Q: What does r2SCAN+rVV10 give for C15 Laves phase Pd₂Ba (Fd3̄m)?
A: The bulk modulus B is 88 GPa.

Task: estimate the r²SCAN result for PrPt2B2C (I4/mmm).
Answer: bulk modulus B 207 GPa

Task: estimate the r2SCAN+D3 result for Cr₂GaC (chromium gallium carbide) (P6₃/mmc).
Answer: bulk modulus B 148 GPa
In the lab, it shows a bulk modulus of 188 GPa (powder, synchrotron XRD in a diamond anvil cell to 50 GPa).

Task: estimate the GGA-PBEsol result for AuSrAs (P6₃/mmc).
Answer: bulk modulus B 64 GPa

Q: What does r²SCAN give for RuSbP (Pmn2₁)?
A: The bulk modulus B is 154 GPa.

Q: What does GGA-PBEsol give for KLaPbSeTe₂ (Cmcm)?
A: The bulk modulus B is 15 GPa.

Task: estimate the rVV10 result for ReTiS₃Se (R3m).
Answer: bulk modulus B 52 GPa

Task: estimate the GGA-PBEsol result for Ti2MoZn (Fm-3m).
Answer: bulk modulus B 159 GPa

Q: What does r²SCAN give for TaP (tantalum monophosphide) (P6̄m2)?
A: The bulk modulus B is 211 GPa.
When TaP (I41md) is measured, the bulk modulus is 225 GPa (synchrotron XRD in a diamond anvil cell).

Q: What does r2SCAN+rVV10 give for La3HfSb5 (P63/mcm)?
A: The bulk modulus B is 66 GPa.

Q: What does r²SCAN give for KAgF₄ (potassium tetrafluoroargentate) (I4/mcm)?
A: The bulk modulus B is 28 GPa.

Q: What does r2SCAN+U give for CrH₂P₃O₁₀ (P2₁/c)?
A: The bulk modulus B is 38 GPa.

Task: estimate the r2SCAN0 result for hexagonal magnesium diboride.
Answer: bulk modulus B 155 GPa
Experimentally, MgB2 (P6/mmm) has a bulk modulus of 155 GPa (hexagonal MgB2 (AlB2 type), powder, 300 K, synchrotron x-ray diffraction in diamond anvil cell).

Task: estimate the HSE result for Lu₂GeSe (R3̄m).
Answer: bulk modulus B 70 GPa

Task: estimate the PET-OMat-S (machine-learned potential) result for TiPdS2 (R-3m).
Answer: bulk modulus B 78 GPa

Q: What does r²SCAN give for IrNi₅ (C2/m)?
A: The bulk modulus B is 236 GPa.

Task: estimate the r2SCAN+rVV10 result for C18H20MnN4O6S2 (P-1).
Answer: bulk modulus B 23 GPa

Q: What does r²SCAN give for SnPdY (P6̄2m)?
A: The bulk modulus B is 98 GPa.

Q: What does r²SCAN give for Pd₂CoSc₄ (R3̄m)?
A: The bulk modulus B is 92 GPa.

Q: What does PET-MAD-S 1.6 (machine-learned potential) give for SrBaLiO₆At (F4̄3m)?
A: The bulk modulus B is 86 GPa.

Task: estimate the r²SCAN result for AcTe₂S (Cmcm).
Answer: bulk modulus B 37 GPa

Q: What does r2SCAN+rVV10 give for Bi₂Sr₃O (Cmcm)?
A: The bulk modulus B is 39 GPa.

Task: estimate the r2SCAN+rVV10 result for MoTa₄Se₉S (R3m).
Answer: bulk modulus B 49 GPa

Task: estimate the r2SCAN+U result for FeLa₂LiO₆ (Pmna).
Answer: bulk modulus B 130 GPa

Task: estimate the r²SCAN result for Fe2P-type dinickel phosphide.
Answer: bulk modulus B 209 GPa

Task: estimate the r²SCAN result for ZrTiGe (I4/mmm).
Answer: bulk modulus B 132 GPa

Q: What does r²SCAN give for AlCuV₂ (P2₁/m)?
A: The bulk modulus B is 161 GPa.

Q: What does r2SCAN+U give for NaFe₂HP₂O₈ (P1̄)?
A: The bulk modulus B is 38 GPa.

Task: estimate the r²SCAN result for AuIr₂Sc₃ (P4/mmm).
Answer: bulk modulus B 151 GPa

Task: estimate the r²SCAN result for CuPt₂ (Pnma).
Answer: bulk modulus B 234 GPa

Q: What does r2SCAN+rVV10 give for C₁₂H₁₁CuIN₃O (P1̄)?
A: The bulk modulus B is 12 GPa.

Q: What does r²SCAN give for Cr₂CaSe₄ (P2/m)?
A: The bulk modulus B is 55 GPa.